Computed values

Within DFT-r2SCAN, rhombohedral MgSb2Te4 [R-3m] is found to have a V/N of 32.2 Å³ per atom.

Within r2SCAN+rVV10, monoclinic Sr-Pt-Bi compound SrPt2Bi2 [P21/m] is found to have a ρ_calc of 11.81 g/cm3, a cohesive energy per atom of 4.47 eV/atom and a DOS at E_F of 0.40 per eV per atom.

Within DFT-HSE06, trigonal ordered Sr0.5Ca0.5RuO4 [P-3m1] is found to have a largest magnitude of the magnetisation integrated over one Ru-centred atomic sphere of 0.81 Bohr magnetons and a largest magnitude of the magnetisation integrated over one O-centred atomic sphere of 0.27 Bohr magnetons.

Experimentally, Na2ZnGe2S6 (Cc) has a band gap of 3.25 eV. monoclinic Na2ZnGe2S6 [Cc] (with r2SCAN cell and atomic positions) was studied in PBEsol-1/2, where its computed band gap E_g equals 3.07 eV.

Within DFT-HSE06, orthorhombic La3CeO4Cl4 [Pmm2] is found to have a largest magnitude of the magnetisation integrated over one Ce-centred atomic sphere of 0.94 Bohr magnetons.

monoclinic Ag-Zn-Ga-Al compound Ag3ZnGaAl [P21/m] was studied in DFT-r2SCAN, where its V/N equals 16.3 Å³ per atom.

hexagonal Nd-Tl compound Nd2Tl [P63/mmc] was studied in DFT-r2SCAN, where its wavelength of the dip in reflectivity equals 440 nm and its reflectance at the dip equals 42 %.

orthorhombic palladium platinum antimonide (PdPtSb) [Pnma] was studied in DFT-r2SCAN, where its hyperbolic bandwidth equals 0.00 eV and its avg. Im ε_inter for λ from 800 to 2500 nm equals 33.

tetragonal Hf-Rh compound HfRh4 [I4/m] was studied in DFT-r2SCAN, where its ρλ figure of merit along the worst transport axis equals 13.7 ×10⁻¹⁶ Ω m².

L10 NiPt [P4/mmm] (under biaxial strain of +2.4% in the (100) plane) was studied in DFT-r2SCAN, where its V/N equals 13.5 Å³ per atom.

orthorhombic manganese titanium sulfide (Mn2TiS4) [Imma] was studied in DFT-r2SCAN, where its rms displacement u_rms of Mn along [100] at T = 298 K equals 0.104 Å, its rms vibrational amplitude of Mn in the b direction at 298 K equals 0.105 Å, its r.m.s. amplitude of thermal vibration of Mn along the c-axis at T = 298 K equals 0.115 Å, its rms displacement u_rms of Ti along [100] at T = 298 K equals 0.115 Å, its rms vibrational amplitude of Ti in the b direction at 298 K equals 0.117 Å and its r.m.s. amplitude of thermal vibration of Ti along the c-axis at T = 298 K equals 0.105 Å.

Within DFT-HSE06, trigonal lead strontium niobium oxide (Pb3SrNb2O9) [P-3m1] (at the lattice parameters of Ba3SrNb2O9) is found to have a lowest optical-branch frequency at the BZ center (negative for an imaginary mode) of -139.6 cm^-1.

Within r2SCAN+rVV10 shifted to the HSE06 gap, orthorhombic bismuthyl nitrate [Pcca] is found to have a n_a(589 nm) of 2.14, a refractive index n_b at 589 nm of 2.28 and a RI at 589 nm (along c) of 2.15.

hexagonal lanthanum nickel platinum phosphide (La2NiPtP2) [P-6m2] was studied in DFT-r2SCAN, where its per-atom electron population of the occupied Pt(5d) states equals 8.9, its E_F-referenced center of mass of the occupied Pt 5d partial DOS equals -4.02 eV, its per-atom electron population of the occupied P(3p) states equals 3.8 and its E_F-referenced center of mass of the occupied P 3p partial DOS equals -3.64 eV.

TaFeSn [F-43m] was studied in DFT-r2SCAN, where its elastic shear modulus equals 81 GPa and its modulus of elasticity equals 207 GPa.

Within MACE-MPA-0 (machine-learned potential), cubic Ge3P4 [P-43m] is found to have a formation energy of 0.04 eV/atom.

In the lab, unstrained WCo3 (P63/mmc) shows a volume of 11.69 Å³/atom (diffraction). Within DFT-PBEsol, D019 WCo3 [P63/mmc] (+2.4% biaxial strain in the (0001) plane) is found to have a V/N of 11.5 Å³ per atom.

9R-barium ruthenium trioxide [R-3m] was studied in DFT-r2SCAN, where its mean Bader charge on barium atoms equals 1.63 e, its mean Bader charge on ruthenium atoms equals 1.72 e and its mean Bader charge on oxygen atoms equals -1.12 e.

CaAg(010)/AlGaN2(110) [wurtzite (10-10)] was studied in r2SCAN+rVV10 (remark: this method failed a lab check: work of separation), where its work per unit area to separate the interface into two free surfaces equals 1.81 J/m^2.

Within DFT-HSE06, Al2SbO6 [P42/mnm] is found to have a computed E_g (one spin channel) of 5.38 eV.

Within DFT-r2SCAN, Zr2VB2 [P4/mbm] (plane: (0 0 1), along: 1 0 0) is found to have an ideal shear strength on the (001) plane along the a axis of 24.4 GPa.

Within DFT-r2SCAN, monoclinic Sr2(OH)2IBr [Cm] is found to have a computed lowest direct energy gap with spin–orbit effects of 4.47 eV.

triclinic C10H14Cl2N8O3 [P-1] was studied in r2SCAN+rVV10, where its ΔE_hull equals 181 meV atom⁻¹, its cohesive energy per atom equals 4.64 eV/atom and its ρ_calc equals 1.63 g/cm3.

Within r2SCAN+rVV10, tetragonal ZrO2(100)/InAs(110) is found to have a work per unit area to separate the interface into two free surfaces of 0.84 J/m^2, a minimum atom–atom distance between film and substrate of 2.04 Å and an interfacial dipole of -1.52 eV.